Calculated properties

## perovskite O$_{3}$RuY
hybrid DFT (HSE06) results
largest local spin magnetic moment μ$_{spin}$: 0.701 Bohr magnetons
measured: ordered moment 0.33 μB (for Ru, 1.7 K, neutron powder diffraction)

## NpCo$_{2}$ intermetallic [R3m, no. 160]
DFT (r2SCAN) results
formation enthalpy: -0.1 eV atom⁻¹

## Cs3Mg2Cl7 [I4/mmm]
r²SCAN+rVV10 results
rate of change of the band gap with pressure: 163 meV/GPa
calculated V(dE_g/dV): -4.68 eV
calculated rate of change of the minimum vertical gap with the natural logarithm of volume: -4.52 eV
bulk modulus (K): 28.7 GPa

## Ag$_{2}$Al intermetallic [Pnma, no. 62]
DFT (r2SCAN) results
Ag–Al nearest-neighbor distance: 2.76 Å

## strontium iridium oxide Sr$_{3}$IrO$_{6}$ [R$\bar{3}$, no. 148], (01$\bar{1}$2) facet, Sr termination above 2 O, Sr and 2 O
DFT (r2SCAN) results
Δz of surface Sr (positive away from the slab center): -0.57 Å

## lithium manganese selenide Li$_{14}$Mn$_{2}$Se$_{9}$ [P$\bar{3}$, no. 147]
DFT (r2SCAN) results
m$_{e}$* in the ab plane: 1.0 m_0
electron mass parallel to the c-axis: 1.2 m_0

## copper hafnium sulfide Cu$_{4}$HfS$_{4}$ [I$\bar{4}$2m, no. 121]
DFT (r2SCAN) results
atomic volume: 18 Å³ per atom

## thallium titanium fluoride Tl$_{2}$TiF$_{6}$ [P$\bar{3}$m1, no. 164], (10$\bar{1}$0) facet, Tl termination above F, from the bulk band edges
hybrid DFT (HSE06) results
surface EA: 2.5 eV